formula, symmetry, case, theory, remark, result, measured
chalcopyrite-type CuPN2(100)/orthorhombic GeSe(100) interface, -, -, r2SCAN+rVV10, -, shortest distance across 1.86 Å, -
CaNiCuSi, No. 160, -, r2SCAN, -, field gradient Vzz (Ca) -3.41 ×10²¹ V/m²; field gradient's asymmetry (Ca) 0.00; quadrupole coupling size (Ca) 3.37 MHz; highest NQR line (Ca) 0.722 MHz; field gradient Vzz (Ni) 4.09 ×10²¹ V/m²; field gradient's asymmetry (Ni) 0.00, -
Ti2PSb, No. 194, under uniaxial strain of +2% in the [11-20] direction, LDA+SOC, -, theoretical band gap 0.0 eV, -
ZnInSbTe, No. 9, -, evGW0, -, theoretical band gap 1.2 eV, -
Pd(NO3)2, No. 14, hole transport, r2SCAN + spin-orbit coupling, -, highest power factor over relaxation time (300 K) 14 ×10¹⁰ W/(m K² s); highest power factor over relaxation time (600 K) 21 ×10¹⁰ W/(m K² s); highest power factor over relaxation time (900 K) 22 ×10¹⁰ W/(m K² s), -
Ti2CoAl3, No. 65, -, LDA, -, net moment 0.0 μB/atom, -
Au2CdGeTe4, No. 25, -, vdW-DF2, -, density of states within about 0.4 eV of the Fermi level 0.366 states/eV per atom, -
Pt4GaSi, No. 123, -, r2SCAN, -, states at Fermi level with spin-orbit coupling 0.14 per eV per atom, -
BaPt2SnSb, No. 129, -, r2SCAN, -, interband ε2 (0.5 eV) 46; interband ε2 (0.75 eV) 29; interband ε2 (1 eV) 21; interband ε2 (1.25 eV) 21; interband ε2 (1.5 eV) 17; interband ε2 (2 eV) 12, -
alpha-Mg2V2O7 (001), -, "terminated by O (out of MgVO), with a half layer of O, MgV (out of MgVO) and O beneath", r2SCAN, -, surface energy 0.8 J/m2, -
Ag2HgSnTe3S, No. 8, n-type conduction, HSE06 + spin-orbit coupling, -, Seebeck coefficient at 300 K (doping 1e+18 per cm³) -212 μV/K; Seebeck coefficient at 300 K (doping 1e+19 per cm³) -78 μV/K; Seebeck coefficient at 300 K (doping 1e+20 per cm³) -46 μV/K, -
orthorhombic LaTaO4, -, titanium incorporated on the tantalum sublattice, r2SCAN with HSE06 band edges, "further charges may be stable; The perfect crystal gains by a distortion that a defect or a carrier set off in another calculation, so it is probably unstable at 0 K, and these numbers are for the undistorted form", unpaired electrons (charge +3) 0.00; unpaired electrons (charge +1) 0.00; unpaired electrons (charge -1) 0.00; unpaired electrons (charge -2) 1, -
K2RuCl4Br2 (101), No. 139, t_film = 11.4 Å, r2SCAN+D3(BJ)-ATM, -, surface electron affinity 5.6 eV, -
Sc4PdAl, No. 216, -, r2SCAN, -, energy of formation -0.5 eV/atom, -
MgTiIrGa, No. 216, -, SevenNet-l3i5 (machine-learned potential), -, lowest optical phonon at the zone centre (negative if imaginary) 127.8 cm⁻¹, -
Ga3O3(AsO4), R3m, -, r2SCAN, -, bulk over shear modulus 2.42; longitudinal sound speed 6.93 km/s; transverse sound speed 3.58 km/s; mean sound speed 4.00 km/s; Debye temperature 527 K; minimum lattice thermal conductivity 1.5 W/(m K), -
Ba2SrO3, No. 71, "nitrogen incorporated on the oxygen sublattice, 2d site at (0.5, 0, 0.5)", r2SCAN with HSE06 band edges, -, zero phonon line (hole capture at charge -1) 2.21 eV; relaxation energy (hole capture at charge -1) 0.76 eV; mean phonon energy (hole capture at charge -1) 37 meV; lower bound on the Huang Rhys factor (hole capture at charge -1) 20.5; classical barrier to nonradiative capture (hole capture at charge -1) 0.69 eV; emission peak if radiative (hole capture at charge -1) 1.45 eV, -
aluminate sodalite Sr4Al6O12Se, -, hole transport, r2SCAN + spin-orbit coupling, "The holes are so heavy that they may hop rather than move in bands, which the calculation assumes", highest power factor over relaxation time (300 K) 2.2 ×10¹⁰ W/(m K² s); highest power factor over relaxation time (600 K) 1.2 ×10¹⁰ W/(m K² s); highest power factor over relaxation time (900 K) 0.87 ×10¹⁰ W/(m K² s), -
Y2C electride, No. 166, -, vdW-DF3-opt2, -, energy of formation -0.4 eV/atom, -
Zn2SiO5, Imm2, -, r2SCAN, without LO-TO splitting, top optical phonon 1077 cm-1, -
BaHo2CuO5, No. 62, -, r2SCAN+U, -, mean Bader charge (Ba) 1.54 e; mean Bader charge (Ho) 2.15 e; mean Bader charge (Cu) 1.07 e; mean Bader charge (O) -1.38 e, -
Rb3CaMn2F9, No. 164, -, r2SCAN+U, -, electron density of states mass 0.50 m_e; effective density of conduction states at 300 K 8.9e+18 per cm³; distance to the next conduction band of its spin 1.20 eV; hole density of states mass 43 m_e; effective density of valence states at 300 K 7.1e+21 per cm³; distance to the next valence band of its spin 0.00 eV, -
Ni2RhB, No. 63, -, r2SCAN, -, resistivity times mean free path along worst axis 11.5 ×10⁻¹⁶ Ω m²; spin polarisation of current 22 %, -
ScZr3Si5Sb, No. 63, -, r2SCAN, -, energy of formation -0.8 eV/atom, -
SrCdGeSe4, No. 40, -, r2SCAN+rVV10, -, field gradient Vzz (Ge) -2.44 ×10²¹ V/m²; field gradient's asymmetry (Ge) 0.68; quadrupole coupling size (Ge) 11.5 MHz; highest NQR line (Ge) 1.85 MHz, -
Ho2Al3Ge4, Cmce, -, r2SCAN, -, bulk modulus 84 GPa, -
TiAs2Te6, No. 12, -, r2SCAN+rVV10, -, wavelength (dip in reflectance) 610 nm; reflectance (dip in reflectance) 46 %, -
AcFBrI, -, "Cl substituting for F in a sheet, 1 in 9", r2SCAN, -, electron affinity 2.9 eV, -
YIn4N5, No. 119, -, r2SCAN, without LO-TO splitting, top optical phonon 599 cm-1, -
cubic Yb(100)/cubic ScS(100) interface, -, -, r2SCAN+rVV10, -, work of separation 1.55 J/m²; shortest distance across 2.72 Å; contact potential -0.0649 eV, -
Rh2NiAl3, No. 123, -, PBEsol, -, volume 13 Å³/atom, -
Lu3NbO7, No. 62, -, HSE06, -, theoretical smallest direct gap 4.423 eV, "Lu3NbO7 (alloy, Fm-3m): band gap 3.8 eV (absorption edge in optical transmission)"